Task: estimate the r²SCAN shifted to the HSE06 gap result for monoclinic Rb3K2OsO6 [C2/m].
Answer: calculated energy difference ΔE (absorption onset minus band gap) 0.05 eV, direct absorption edge (α = 10 μm⁻¹) 1.44 eV, direct optical absorption coefficient α at λ = 589 nm 0.00 per μm and ideal solar cell efficiency η (thickness L = 0.5 μm, direct absorption) 13.9 %

Task: estimate the r²SCAN result for a neutral missing In atom (V_In) in monoclinic Ba2LuInSe5 [P2_1] (36-atom host supercell, chemical potentials taken from the elemental phases).
Answer: formation energy 3.72 eV

Task: estimate the r²SCAN result for trigonal Sr4Ta2O9 [P-3c1].
Answer: bulk elastic modulus 107 GPa

Q: What does r²SCAN give for hexagonal ZrAuAl [P-62m]?
A: The absorption cross section per unit volume of a small sphere in water from 400 to 700 nm is 13 μm²/μm³ and the absorption cross section per unit volume of a small sphere in water from 700 to 1350 nm is 4.0 μm²/μm³.

Q: What does r²SCAN+rVV10 give for tetragonal BaCu2Sb3 [I4/mmm]?
A: The Bader partial charge averaged over Ba sites is 1.25 e, the Bader partial charge averaged over Cu sites is -0.09 e and the Bader partial charge averaged over Sb sites is -0.36 e.

Q: What does PBEsol+DMFT give for W2Ru [Cmcm]?
A: The maximum dynamically screened moment of a d shell in the paramagnetic state is 0.076 Bohr magnetons, the highest instantaneous on-site magnetic moment of the d electrons is 1.536 Bohr magnetons and the quasi-particle mass in units of the bare band mass is 1.064.

Q: What does HSE06 give for a neutral Cd-on-In antisite in CuCd2InSe4 [Cm] (32-atom cell)?
A: The calculated largest energy gap near the Fermi level is 0.755 eV and the calculated HOMO-LUMO gap is 0.000 eV.
In the lab, undoped CuCd2InSe4 (alloy, F-43m) shows a band gap of 1.05 eV.

Q: What does PET-OMAD-S (machine-learned potential) give for Ag2Cu3 [P4/nmm]?
A: The lowest q = 0 optical phonon frequency ν_opt (minus sign if imaginary) is 52.05 cm-1.

Q: What does r²SCAN give for tetragonal V5S4 [I4/m]?
A: The minimum V–S interatomic distance is 2.37 angstrom.

Q: What does r²SCAN+U give for a neutral missing Mo atom (V_Mo) in alpha-NiMoO4 (4i site at (0.22, 0, 0.86), Mo-rich conditions)?
A: The variation of the total magnetic moment is -2 Bohr magnetons.

Q: What does r²SCAN+rVV10 give for ThSb [Fm-3m]?
A: The bare plasma frequency ω_pl is 4.93 eV, the square root of the mean-square Fermi velocity is 6.23 ×10⁵ m/s and the resistivity–mean free path product (ρλ) is 13.6 ×10⁻¹⁶ Ω m².

Q: What does r²SCAN+rVV10 give for Ba2SeS [R-3m]?
A: The bulk elastic modulus is 43 GPa.